First-principles data

Q: What does PBEsol give for antifluorite Mg2Sn (Fm-3m) (at 1 GPa)?
A: The mean atomic volume is 25.0 Å³ per atom.
Measurements on Mg2Sn (Fm-3m) at ambient pressure find a volume of 25.80 Å³/atom (diffraction).

Q: What does r²SCAN give for tetragonal CoNiGa2 (P4/mmm)?
A: The largest site-resolved magnetic moment is 0.89 μB, the μ_0M_s is 0.21 T, the unsigned degree of spin polarisation at E_F is 8 % and the magnetic energy difference ΔE = E_other − E_FM (lowest-energy other order) is 24 meV per magnetic atom.

Q: What does r²SCAN+rVV10 with independent particles and G0W0's gap, where absorption reaches 1 per μm give for monoclinic GeP (remark: by direct transitions alone, 0.48 eV above the indirect gap)?
A: The absorption onset (α = 1 μm⁻¹) is 1.70 eV.

Q: What does r²SCAN+rVV10 give for orthorhombic Rb4Li2CdTe4 (Amm2)?
A: The mass per unit volume is 3.99 g/cm³ and the E_coh per atom is 2.70 eV per atom.

Q: What does r²SCAN+U give for triclinic K3NiO2(SeO3) (P-1)?
A: The largest site-resolved magnetic moment is 0.77 μB, the μ_0M_s is 0.00 T and the magnetic energy difference ΔE = E_other − E_FM (lowest-energy other order) is -5 meV per magnetic atom.

Task: estimate the r²SCAN+rVV10 result for cubic CsPdCl3 (Pm-3m).
Answer: total magnetic moment per atom 0.00 μ_B/atom

Q: What does PBEsol give for trigonal LaY2AlO6 (P3m1)?
A: The average electron effective mass is 0.58 m0.

Q: What does linear response in PBEsol give for B19 MoRh (Pmma)?
A: The electron-phonon coupling constant is 0.50.

Task: estimate the r²SCAN+rVV10 result for monoclinic LiCuSb2S4 (P2_1/m).
Answer: formation energy per atom -0.55 eV per atom

Q: What does PBE give for cubic Gd2RhPd3Sn2 (Pn-3m)?
A: The mass per unit volume is 10.26 g/cm³, the energy above the convex hull of competing phases is 40 meV/atom, the E_coh per atom is 4.60 eV per atom and the density of states at the Fermi level is 0.56 per eV per atom.

Task: estimate the r²SCAN+rVV10 result for CdMnSe2 (I-42d).
Answer: mean atomic volume 26.4 Å³ per atom

Q: What does HSE06 give for cubic Li3ScO3 (Pm-3m)?
A: The calculated E_gap is 3.50 eV.

Q: What does r²SCAN give for tetragonal SnF2 (I4mm)?
A: The mass per unit volume is 4.59 g/cm³ and the E_coh per atom is 3.97 eV per atom.
Experimentally, SnF2 (C2/c) has a cohesive energy of 3.81 eV per atom (heats of formation). Experimentally, SnF2 (monoclinic, C2/c) has a density of 4.875 g/cm³ (single crystal, 293 K, X-ray).

Q: What does SevenNet-l3i5 (machine-learned potential) give for D022 TiAl3 (I4/mmm)?
A: The mean atomic volume is 15.9 Å³ per atom.

Task: estimate the r²SCAN+D4 result for monoclinic SiCl3 (C2/m).
Answer: mass per unit volume 1.92 g/cm³ and energy above the convex hull of competing phases 26 meV/atom

Task: estimate the MACE-MPA-0 (machine-learned potential) result for tetragonal NaC (I4_1/acd).
Answer: polycrystalline shear modulus in the Voigt-Reuss-Hill approximation 14.17 GPa, Young's modulus (Voigt–Reuss–Hill average) 38.89 GPa, C11 62.97 GPa, C12 46.93 GPa, C13 37.90 GPa and C33 86.34 GPa